Simulation summary

Q: What does HSE06 give for CaCd7O8 (space group P-6m2)?
A: The V/N is 15.4 Å^3/atom.

Experimentally, KTaO3 (Pm-3m) has a smallest direct gap of 4.35 eV (single crystal, spectroscopic ellipsometry), a band gap of 3.5 eV (powder, diffuse reflectance) and a density of 7.022 g/cm³ (cubic perovskite, calculated from crystal structure).
Task: estimate the r2SCANh result for KTaO3 (space group Pm-3m).
Answer: calculated Eg^dir 4.07 eV, calculated band gap with SOC 3.29 eV, density 7.06 g/cm^3 and energy relative to competing phases -86 meV atom⁻¹

Q: What does r2SCAN give for CoPd₇ (space group #225)?
A: The V/N is 14.6 Å^3/atom.

Q: What does N12 give for ordered Na₀.₅Li₀.₅AuPbTe₂ (space group #3)?
A: The mean high-frequency relative permittivity is 11.73 and the n∞ (orientational average) is 3.425.

Q: What does r2SCAN give for Ir₃PdSi₄ (space group #6)?
A: The real part of the dielectric constant at a wavelength of 633 nm is 13 and the absorptive part ε2 of the complex permittivity for 633 nm light is 13.

Task: estimate the r2SCAN result for Al₂Ni₂Zn (space group #164).
Answer: imaginary dielectric function ε2 (interband only) at 0.5 eV 40, imaginary dielectric function ε2 (interband only) at 0.75 eV 18, imaginary dielectric function ε2 (interband only) at 1 eV 17, imaginary dielectric function ε2 (interband only) at 1.25 eV 17, imaginary dielectric function ε2 (interband only) at 1.5 eV 17 and imaginary dielectric function ε2 (interband only) at 2 eV 10

Task: estimate the BLYP result for FeGe₂Sc₂Zn₄ (space group #139) (magnetic ordering: ferromagnetic).
Answer: net magnetic moment μ 0.20 μB per atom

When MgGeO3 (R-3) is measured, the volume is 9.67 Å³/atom (diffraction).
Q: What does PBEsol give for ilmenite-type MgGeO3 (space group R-3)?
A: The V/N is 9.8 Å^3/atom.

Task: estimate the r2SCAN result for Rh₂Sr₃ (space group #65).
Answer: absorption cross section per particle volume (C_abs/V) for a small sphere immersed in water, 400 to 700 nm 21 μm²/μm³ and absorption cross section per particle volume (C_abs/V) for a small sphere immersed in water, 700 to 1350 nm 7.4 μm²/μm³

Task: estimate the r2SCAN shifted to the HSE06 gap result for BaCaF4 (space group P4/mmm).
Answer: direct-transition absorption onset at α = 1 × 10⁴ cm⁻¹ 8.52 eV, calculated absorption edge offset above Eg 0.31 eV, direct-transition absorption onset at α = 10 × 10⁴ cm⁻¹ 10.24 eV, direct absorption coefficient at 589 nm 0.00 per μm and η_max of an ideal 0.5 μm thick solar cell (direct transitions only) 0.0 %

Task: estimate the r2SCAN result for Ba₆O₁₈Sc₂W₃ (space group #166) (evaluated at temperature T = 600 K).
Answer: lattice thermal conductivity κL 2.0 W/m·K, lattice thermal conductivity κ_pure of isotopically pure material 2.0 W/m·K, κph with boundary scattering for 100 nm grains 1.8 W/m·K, thermal diffusivity of the lattice 0.72 mm²/s, isochoric volumetric heat capacity 2.76 MJ/(m³ K) and heat-capacity-weighted anharmonic linewidth (% of frequency) 5.0

Q: What does r2SCAN+rVV10 give for Fm-3m CsH(100) on P42/mnm SnO2(100)?
A: The work of separation (WoS) is 0.414 J m-2, the closest atomic contact across the interface is 3.17 Å and the potential step due to the interface dipole is -2.48 eV.